B1 magnesium telluride
functional: QSGW with the vertex
vertex-corrected QSGW band gap: 1.64 eV
minimum vertical gap E$_{g}$,dir at the vertex-corrected QSGW level: 3.51 eV
expt.: MgTe (F-43m): band gap = 3.5 eV (quoted in the Experimental column of Table 1); MgTe (zincblende, F-43m): band gap = 3.4 eV (direct, low temperature)

SrCaInTaO$_{6}$ (space group Pc)
functional: QSGW with the vertex
vertex-corrected QSGW band gap: 7.19 eV
minimum vertical gap E$_{g}$,dir at the vertex-corrected QSGW level: 7.35 eV

Ba$_{4}$Zr$_{3}$O$_{10}$ (space group I4/mmm)
functional: QSGW with the vertex
vertex-corrected QSGW band gap: 6.22 eV
minimum vertical gap E$_{g}$,dir at the vertex-corrected QSGW level: 6.52 eV

B$_{2}$AsP (space group I$\bar{4}$2d)
functional: QSGW with the vertex
vertex-corrected QSGW band gap: 2.12 eV
minimum vertical gap E$_{g}$,dir at the vertex-corrected QSGW level: 2.29 eV